Computed values

r2SCAN run on rhombohedral AlPtMgBa [R3m, #160] finished: plasma frequency ωp = 4.16 eV, Fermi-surface rms average of vF = 6.22 ×10⁵ m/s, resistivity–mean free path product (ρλ) = 19.8 ×10⁻¹⁶ Ω m², min. plasma freq. = 1.00 eV, largest principal value of ωp = 5.04 eV, product of resistivity and electron mean free path along the most favourable axis = 13.7 ×10⁻¹⁶ Ω m²
HSE06 run on orthorhombic OsBi2SrO8 [Cmmm, #65] finished: computed band gap Eg = 0.48 eV
r2SCAN run on Cu3CaYS4 [P-43m] finished: reciprocal of the direction-averaged inverse hole effective mass = 1.179 m_0
HSE06 + spin-orbit coupling run on In0.1875Al0.1875Ga0.625N/GaN heterostructure, coherently strained to (10−10)-oriented GaN finished: Ec(GaN) - Ec(In0.1875Al0.1875Ga0.625N) = 0.262 eV, computed bandgap of In0.1875Al0.1875Ga0.625N = 2.969 eV, computed bandgap of GaN = 3.222 eV
r²SCAN + spin-orbit coupling run on tetragonal InPt5As [P4/mmm, #123], p-type transport (remark: The undoped crystal's own electrons and holes change the coefficient by 10 μV/K or more up to 10²⁰ per cm³ at 300 K, up to 10²¹ at 600 K and up to 10²¹ at 900 K, and the second set's often at heavier doping and lower temperature too. Those values, of which some even have their sign reversed, hang on the overlap, and on giving electrons and holes the same relaxation time. r2SCAN can close a real gap. HSE06 gives these bands no gap) finished: thermopower S with 1e+18 carriers/cm³ at 300 K = -3 uV/K, thermopower S with 1e+19 carriers/cm³ at 300 K = -3 uV/K, thermopower S with 1e+20 carriers/cm³ at 300 K = -2 uV/K, thermopower S with 1e+21 carriers/cm³ at 300 K = 5 uV/K
r2SCAN run on rhombohedral Fe9Hf2La [R-3m, #166] finished: g(EF) = 0.52 per eV per atom
PBEsol+U run on Nd2Ru2O7 [Fd-3m] finished: maximum polar-mode LO frequency ωLO = 652 cm^-1
r²SCAN+D4 run on tetragonal TiPbO3 [P4mm, #99] finished: volume = 12.9 Å3/atom; vs measured: volume 12.67 Å³/atom (158 K, diffraction)